DFT results

compound	space group	system	functional	remark	result	experiment
AgCuGa<sub>2</sub>O<sub>4</sub>	P-6m2	ε<sub>biax</sub> = -1.2% in the (0001) plane	HSE06 hybrid DFT	-	out-of-plane strain ε<sub>⊥</sub> for the (0001) orientation 0.443 %	-
Sc2Ir5B2P	P4/mbm	-	r2SCAN meta-GGA	-	Sc 3d contribution to N(E<sub>F</sub>) in states per eV per Sc atom 0.13; Ir 5d contribution to N(E<sub>F</sub>) in states per eV per Ir atom 0.22; B 2p contribution to N(E<sub>F</sub>) in states per eV per B atom 0.079; P 3p contribution to N(E<sub>F</sub>) in states per eV per P atom 0.14	-
Nb<sub>12</sub>P<sub>7</sub>	P-6	-	r2SCAN meta-GGA	-	Nb 4d orbital occupancy per atom 4.4; mean energy of the filled niobium 4d states measured from the Fermi level -2.90 eV; P 3p orbital occupancy per atom 3.5; mean energy of the filled phosphorus 3p states measured from the Fermi level -4.89 eV	-
NbCoRuSi2	I-4m2	on the lattice of NbCoNiSi2	r2SCAN meta-GGA	-	mean NN distance 2.347 Å; Ru-site bond length averaged over the 4 nearest neighbours 2.238 Å	-
YBi<sub>2</sub>O<sub>4</sub>Cl	P4/mmm	free holes	r2SCAN+SOC	-	600 K Seebeck coefficient when doped to 1e+18 carriers per cubic centimeter 687 μV/K; 600 K Seebeck coefficient when doped to 1e+19 carriers per cubic centimeter 489 μV/K; 600 K Seebeck coefficient when doped to 1e+20 carriers per cubic centimeter 296 μV/K; 600 K Seebeck coefficient when doped to 1e+21 carriers per cubic centimeter 138 μV/K	-
Ag<sub>3</sub>InTiS<sub>4</sub>	P-43m	-	r2SCAN+rVV10	-	silver electric field gradient (V<sub>zz</sub>) -4.16 ×10²¹ V/m²; electric field gradient asymmetry η at the silver nucleus 0.00; indium electric field gradient (V<sub>zz</sub>) 0.00 ×10²¹ V/m²; titanium electric field gradient (V<sub>zz</sub>) 0.00 ×10²¹ V/m²; sulfur electric field gradient (V<sub>zz</sub>) -2.06 ×10²¹ V/m²; electric field gradient asymmetry η at the sulfur nucleus 0.00	-
NbV3Ru6	P21/m	-	r2SCAN meta-GGA	-	ρλ figure of merit along the worst transport axis 32.6 ×10⁻¹⁶ Ω m²	-
Ir2MoSi	P4/mmm	-	r2SCAN meta-GGA	-	size of the spin moment per molybdenum atom with spin-orbit interaction included 0.72 μ_B	-
SnGe3O8	Immm	(001) surface, ending in 2 O over SnGe3O4, from the bulk band edges	r2SCAN meta-GGA	-	valence band maximum below the vacuum level 8.0 eV	-
HgZn<sub>4</sub>SSe<sub>4</sub>	R3m	ε<sub>biax</sub> = +0.5% in the (10-10) plane	r2SCAN meta-GGA	-	lowest q = 0 optical phonon frequency ν<sub>opt</sub> (minus sign if imaginary) 22.24 1/cm	-
Li5AlO4	Pbca	Li vacancy, site 8c at 0.14 0.1 0.39	r2SCAN with HSE06 band edges	further charges may be stable	ZPL of the conduction-band-to-defect transition (initial charge state 0) 4.67 eV; relaxation energy for electron capture in charge state 0 1.21 eV; average phonon energy for electron capture in charge state 0 79 meV; lower bound to the Huang-Rhys S factor for electron capture at a centre in charge state 0 15.4; classical electron capture barrier for charge state 0 2.46 eV; E<sub>em</sub> (radiative e⁻ capture, initial charge 0) 3.45 eV	-
HfAg	P4/nmm	-	r2SCAN meta-GGA	-	shear modulus of elasticity 54 GPa; E-modulus 143 GPa	-
BaFeN<sub>3</sub>	Cmcm	-	HSE06 hybrid DFT	-	calculated direct gap E<sub>g</sub>^dir 1.73 eV	-
Sr<sub>2</sub>CaAl<sub>2</sub>Sb<sub>4</sub>	C2/m	-	r2SCAN+rVV10	-	interband imaginary permittivity ε″ at 0.5 eV 1.4; interband imaginary permittivity ε″ at 0.75 eV 1.2; interband imaginary permittivity ε″ at 1 eV 1.2; interband imaginary permittivity ε″ at 1.25 eV 2.3; interband imaginary permittivity ε″ at 1.5 eV 6.3; interband imaginary permittivity ε″ at 2 eV 8.8	-
Zr<sub>5</sub>Ga<sub>2</sub>Al	I4/mcm	-	r2SCAN meta-GGA	-	ρλ figure of merit along the worst transport axis 25.4 ×10⁻¹⁶ Ω m²; charge-current spin polarization P<sub>j</sub> 35 %	-
SrLaScO<sub>4</sub>	I4mm	-	RPA@r2SCAN	-	heat of formation -3.5 eV/atom	-
Rb2UO4	Cmmm	-	r2SCAN+D4	doubtful	conduction-band effective mass 7.50 mₑ	-
P-4m2 Ga2AsP(001) [zincblende (100)] on Fd-3m C(100)	-	-	r2SCAN+rVV10	-	shortest film–substrate distance 1.90 Å	-
LiSr2MnH6	Fm-3m	-	r2SCAN meta-GGA	-	conduction-band effective mass 2.60 mₑ	-
Hf<sub>2</sub>Co<sub>2</sub>Si	Cmmm	-	r2SCAN meta-GGA	-	magnetization M 0.0 μ_B/atom	-
KTiF<sub>4</sub>	Pnma	-	r2SCAN+U	-	splitting between the top valence band and the next same-spin band 0.00 eV	-
Sc4InS2	Cmcm	-	r2SCAN meta-GGA	-	ρ<sub>a</sub>(300 K) 43 micro-ohm cm; ρ (I ∥ b) at 300 K 62 micro-ohm cm; resistivity parallel to c at 300 K 130 micro-ohm cm	-
Cs<sub>2</sub>Cd<sub>3</sub>S<sub>4</sub>	Ibam	-	r2SCAN meta-GGA	-	average volume per atom 30 Å3/atom	-
Ba2Pd2Ag	C2/c	-	r2SCAN meta-GGA	-	interband imaginary permittivity ε″ at 0.5 eV 32; interband imaginary permittivity ε″ at 0.75 eV 29; interband imaginary permittivity ε″ at 1 eV 24; interband imaginary permittivity ε″ at 1.25 eV 19; interband imaginary permittivity ε″ at 1.5 eV 15; interband imaginary permittivity ε″ at 2 eV 12	-
Sc<sub>5</sub>Al<sub>3</sub>C<sub>4</sub>	P4/mbm	-	r2SCAN meta-GGA	-	Sc 3d contribution to N(E<sub>F</sub>) in states per eV per Sc atom 0.42; Al 3p contribution to N(E<sub>F</sub>) in states per eV per Al atom 0.21; C 2p contribution to N(E<sub>F</sub>) in states per eV per C atom 0.084	-
Ca<sub>4</sub>Ta<sub>2</sub>O<sub>9</sub>	P2<sub>1</sub>/c	-	a hybrid's calculation of manganese's light (HSE06 ΔSCF on r2SCAN+U's structure, scaled to measurement)	-	photon energy of Mn(II) emission 1.87 eV	-
Nb<sub>2</sub>Se<sub>3</sub>	P2<sub>1</sub>/m	-	GFN1-xTB (tight binding)	-	density of states N(E) averaged over approximately E<sub>F</sub> ± 0.2 eV 0.986 states/eV per atom	-
LS2	Ccc2	-	r2SCAN meta-GGA	-	average volume per atom 11 Å3/atom	volume = 11.23 Å³/atom (293 K, diffraction)
SrCu<sub>3</sub>Sn<sub>4</sub>O<sub>12</sub>	Im-3	-	r2SCAN meta-GGA	-	magnetization M 0.1 μ_B/atom	-
ScMgGa<sub>2</sub>	Cmcm	-	r2SCAN meta-GGA	-	unscreened intraband plasma energy 4.25 eV; minimum principal-axis bare plasma energy ħω_p,min 4.03 eV; lowest plasmon energy 13.81 eV; solar absorptance α<sub>s</sub> (opaque) 43 %; VLT (10 nm film) 22 %; width of the energy range where the principal components of Re ε differ in sign 0.00 eV	-
ZrSn<sub>3</sub>Te<sub>8</sub>	Cm	-	HSE06+D3(BJ)	-	calculated band-gap energy 0.0 eV	-
Sc<sub>2</sub>Ni<sub>2</sub>Zn<sub>3</sub>	C2/m	-	r2SCAN meta-GGA	-	Bader volume averaged over Sc sites 11.4 Å^3; Bader volume averaged over Ni sites 16.2 Å^3; Bader volume averaged over Zn sites 17.2 Å^3	-